DFT results

- BaCu2Bi2 [P4/nmm]: DFT (r2SCAN) lowest optical phonon at the zone centre (negative if imaginary) -27.81 cm⁻¹
- stannite Cu<sub>2</sub>MgSnS<sub>4</sub>(102), terminated by Cu<sub>2</sub>MgSnS<sub>4</sub> over Cu<sub>2</sub>MgSnS<sub>4</sub>: DFT (r2SCAN) surface energy 0.60 J/m2
- orthorhombic CrSbO<sub>4</sub> [P2<sub>1</sub>2<sub>1</sub>2, orthorhombic]: r²SCAN+U net magnetic moment 0.00 μB/atom
- petedunnite (CaZnSi<sub>2</sub>O<sub>6</sub>) [C2/c, monoclinic]: G0W0 with spin-orbit coupling calculated band gap 7.34 eV
- Ti2Se [Pnma], at 300 K: DFT (r2SCAN) (remark: metallic, and in good metals electrons carry most of the heat; the lattice part leaves out scattering by electrons, so may be too high) lattice thermal conductivity within one 100 nm grain (a) 3.5 W/(m K), lattice thermal conductivity within one 100 nm grain (b) 7.5 W/(m K), lattice thermal conductivity within one 100 nm grain (c) 4.5 W/(m K)
- zeta-V<sub>2</sub>O<sub>5</sub> [C2/m, monoclinic], p-type transport: HSE06 with spin–orbit coupling (remark: The holes are so heavy that they may hop rather than move in bands, which the calculation assumes) Seebeck coefficient at 300 K (doping 1e+18 per cm³) 719 μV/K, Seebeck coefficient at 300 K (doping 1e+19 per cm³) 521 μV/K, Seebeck coefficient at 300 K (doping 1e+20 per cm³) 321 μV/K, Seebeck coefficient at 300 K (doping 1e+21 per cm³) 112 μV/K
- tetragonal KMgBi [P4/nmm, tetragonal]: GW (G0W0@r²SCAN) calculated smallest direct gap 1.308 eV; vs experiment: band gap 0.02 eV (single crystal, 5.2 K, scanning tunnelling spectroscopy)
- triclinic Fe<sub>4</sub>As<sub>5</sub>O<sub>13</sub> [P-1, triclinic]: hybrid DFT (HSE06) electronic permittivity 4.18, refractive index 2.04, birefringence 0.148, reflectance below the gap 0.118, electronic polarisability 37.0 Å³ per formula unit
- bilayer ruthenate Ca<sub>3</sub>Ru<sub>2</sub>O<sub>7</sub>: DFT (r2SCAN) mean on site force constant (Ca) 121 N/m, mean on site force constant (Ru) 443 N/m, mean on site force constant (O) 162 N/m
- TaAuAl [P-62m]: DFT (PBEsol) elastic constant C33 235.5 GPa, elastic constant C44 78.80 GPa, Poisson's ratio (Hill average) 0.374, longitudinal speed of sound in a polycrystal 4.271 km/s, transverse speed of sound in a polycrystal 1.918 km/s, elastic Debye temperature 252.5 K
- rhombohedral RbAgPb<sub>2</sub>Br<sub>6</sub> [R3, rhombohedral]: r²SCAN+rVV10 shifted to the HSE06 gap refractive index at 589 nm (across c) 2.21, refractive index at 589 nm (along c) 2.20
- FrICl6 [R-3m]: r²SCAN+rVV10 bulk modulus 14 GPa
- K3ErSi3O8(OH)2 [Pnma], F on O's site, site 4c at 0.3 0.25 0.84: r²SCAN with HSE06 band edges unpaired electrons (charge +1) 0.00, unpaired electrons (charge 0) 1, unpaired electrons (charge -1) 0.00
- trigonal ordered In<sub>0.5</sub>Al<sub>0.5</sub>MoO<sub>4</sub> [P-3m1, trigonal], +1% biaxial strain in the (0001) plane: DFT (r2SCAN) energy relative to the unstrained cell 1.785 meV/atom, mean in-plane stress, positive in tension 1.760 GPa
- tetragonal Pd<sub>4</sub>AuHgAs [P4/mmm, tetragonal]: DFT (r2SCAN) electrons per atom (filled shells, Pd 4d) 9.3, band centre from the Fermi level (filled shells, Pd 4d) -2.87 eV, electrons per atom (filled shells, Au 5d) 9.8, band centre from the Fermi level (filled shells, Au 5d) -4.37 eV, electrons per atom (filled shells, Hg 5d) 9.9, band centre from the Fermi level (filled shells, Hg 5d) -7.54 eV
- crystalline Ta<sub>3</sub>Hf/ZrO<sub>2</sub>, interfacial oxygen 7 nm⁻²: DFT (r2SCAN) (remark: a learned potential made the glass; this method failed its lab check) effective work function 3.729 eV
- rhombohedral RbBaI<sub>3</sub> [R-3, rhombohedral]: DFT (r2SCAN) density 3.57 g/cm³, energy above competing phases 43 meV/atom, cohesive energy 3.23 eV/atom
- hexagonal La<sub>3</sub>MgAlSe<sub>7</sub> [P6<sub>3</sub>, hexagonal]: r²SCAN+rVV10 highest phonon frequency 400 cm-1, highest longitudinal phonon frequency at gamma 398 cm-1, mean phonon frequency 151 cm-1, Debye temperature of the mean phonon frequency 289 K, widest phonon gap 48 cm-1, zero point energy 28.1 meV/atom
- β-Ga<sub>2</sub>O<sub>3</sub>, Ca-vacancy pair (Ca<sub>Ga</sub>–V<sub>Ga</sub>): hybrid DFT (HSE06) (remark: Ca_Ga–v_Ga(+3) can rearrange into a lower defect; the host may rearrange around Ca_Ga–v_Ga(+3); Ca_Ga–v_Ga can rearrange into a lower defect; v_Ga(+2) can rearrange into a lower defect; the host may rearrange around v_Ga(+2); v_Ga can rearrange into a lower defect) binding energy (positive if they attract) (Ca_Ga(+1) + v_Ga(+2) → Ca_Ga–v_Ga(+3)) 1.18 eV
- trigonal Ge<sub>3</sub>TeSe<sub>2</sub> [P3m1, trigonal]: r²SCAN+rVV10 lattice thermal conductivity along a at 300 K by the Boltzmann equation in r2SCAN 2.55 W/(m K), lattice thermal conductivity along b at 300 K by the Boltzmann equation in r2SCAN 2.55 W/(m K), lattice thermal conductivity along c at 300 K by the Boltzmann equation in r2SCAN 1.23 W/(m K), free path beyond which half of the heat is carried at 300 K by the Boltzmann equation in r2SCAN 7.8 nm, mean lattice thermal conductivity with one isotope of each element at 300 K by the Boltzmann equation in r2SCAN 2.14 W/(m K), share of the heat-carrying phonons' scattering that is by four-phonon collisions at 300 K by the Boltzmann equation in r2SCAN 10.3 %
- Zn3B4O9 [Cmm2]: hybrid DFT (HSE06) net magnetic moment 0.00 μB/atom
- rhombohedral Ti<sub>2</sub>Mn<sub>3</sub>Fe [R-3m, rhombohedral]: DFT (r2SCAN) interband ε2 (3 eV) 14, interband ε2 (5 eV) 8.0
- hexagonal Ti<sub>3</sub>Ni<sub>2</sub>Al<sub>3</sub> [P-62m, hexagonal]: DFT (r2SCAN) states at the Fermi level per eV per atom of its element (Ti 3d) 1.14, states at the Fermi level per eV per atom of its element (Ni 3d) 0.61, states at the Fermi level per eV per atom of its element (Al 3p) 0.22
- trigonal ordered Cs<sub>0.5</sub>Li<sub>2.5</sub>Bi [P3m1, trigonal]: DFT (PBEsol) elastic constant C44 0.99 GPa, highest zone-centre vibration of the computed cell 428.8 cm⁻¹, Poisson's ratio (Hill average) 0.326
- hexagonal Hf<sub>5</sub>Al<sub>3</sub>N(21-30) [P6<sub>3</sub>/mcm, hexagonal]: DFT (r2SCAN) surface energy 2.16 J/m2
- hexagonal BaCu<sub>2</sub>Ga [P6<sub>3</sub>/mmc, hexagonal]: DFT (r2SCAN) colour CIELAB (L*) 83, colour CIELAB (a*) -5, colour CIELAB (b*) 16, colour CIELAB (C*) 17
- tetragonal Ti<sub>2</sub>FePt<sub>9</sub> [P4/mmm, tetragonal]: DFT (r2SCAN) field gradient Vzz (Ti) -0.08 ×10²¹ V/m², field gradient's asymmetry (Ti) 0.22, quadrupole coupling size (Ti) 0.482 MHz, highest NQR line (Ti) 0.103 MHz, field gradient Vzz (Fe) 0.72 ×10²¹ V/m², field gradient's asymmetry (Fe) 0.85
- orthorhombic Ba<sub>2</sub>MgBi<sub>2</sub> [Cmc2<sub>1</sub>, orthorhombic], p-type transport: HSE06 with spin–orbit coupling highest power factor over relaxation time (300 K) 4.6 ×10¹⁰ W/(m K² s), highest power factor over relaxation time (600 K) 13 ×10¹⁰ W/(m K² s), highest power factor over relaxation time (900 K) 19 ×10¹⁰ W/(m K² s)
- trigonal As<sub>2</sub>Se<sub>3</sub> [P-3m1, trigonal]: r²SCAN+rVV10 (remark: has imaginary modes) most imaginary phonon frequency -61 cm-1, highest phonon frequency 257 cm-1
- monoclinic FeNb<sub>2</sub>S<sub>6</sub> [C2/m, monoclinic]: PBEsol+DMFT largest lasting moment of a d shell in the paramagnet 2.137 μB, largest instantaneous moment of a d shell 2.425 μB
- K4MnO4 [P-1]: r²SCAN+U energy above hull 0.0 meV/atom, density 2.80 g/cm³
- monoclinic Na<sub>2</sub>Ca<sub>3</sub>B<sub>5</sub>O<sub>8</sub>(SO<sub>4</sub>)<sub>2</sub>(OH)<sub>2</sub>Cl [C2/c, monoclinic]: DFT (r2SCAN) vibrational free energy (50 K) 112 meV/atom, vibrational free energy (100 K) 111 meV/atom, vibrational free energy (200 K) 103 meV/atom, vibrational free energy (298 K) 90 meV/atom, vibrational free energy (600 K) 20 meV/atom, vibrational free energy (1000 K) -121 meV/atom